First-principles data

r2SCAN meta-GGA predicts that orthorhombic BaAl4O7 in Pmn2_1 has a shear elastic modulus of 40.0 GPa, a Young's modulus of 93.4 GPa, a Poisson's ratio σ of 0.17, a theoretical density of 3.66 g cm⁻³, a bulk modulus of elasticity of 46.9 GPa and a universal anisotropy of 0.13.

r2SCAN meta-GGA predicts that monoclinic La2GaAlO6 in C2/m (temp. 300 K) has a 50% thermal conductivity accumulation frequency of 83 cm-1 and a 90% thermal conductivity accumulation frequency of 422 cm-1.

r2SCAN with spin–orbit coupling predicts that holes in cubic Sr6SnO8 in Fm-3m has a thermopower S with 1e+18 carriers/cm³ at 300 K of 722 μV/K, a thermopower S with 1e+19 carriers/cm³ at 300 K of 524 μV/K, a thermopower S with 1e+20 carriers/cm³ at 300 K of 326 μV/K and a thermopower S with 1e+21 carriers/cm³ at 300 K of 133 μV/K.

r2SCAN meta-GGA gives YZrZn17 in R3m an average QTAIM atomic volume of Y of 16.1 Å³, an average QTAIM atomic volume of Zr of 17.0 Å³ and an average QTAIM atomic volume of Zn of 14.9 Å³.

a Pourbaix diagram (r2SCAN, with tabulated energies of ions and oxides) gives tetragonal PtHg2 in P4/mmm a dissolved plus gaseous atom fraction on an O- and H-free basis (pH = 1, E = 0.8 V) of 0.00 %, a PBR based on oxygen-containing solid products (pH 1, 0.8 V) of 0.0 and a thermodynamic driving force for aqueous decomposition at pH 1 and a potential of 0.8 V of 0.02 eV/atom.

SevenNet-0 (machine-learned potential) gives CoPd2 in Immm (+0.75% biaxial strain in the (001) plane) a strain-induced change in total energy of 1.151 meV per atom and an average in-plane stress (tensile positive) of 1.712 GPa.

r2SCAN+rVV10 gives rhombohedral RbNaTlBi in R3m a conduction-band effective mass parallel to the ab plane of 0.29 mₑ and an electron effective mass along c of 0.39 mₑ.

r2SCAN meta-GGA predicts that monoclinic ordered Hf0.5Zr1.5S3 in C2/m has a CIELAB lightness L* of 61, a CIELAB a* of 12, a CIELAB yellow-blue coordinate b* of 14 and a CIELAB chroma C* of 18.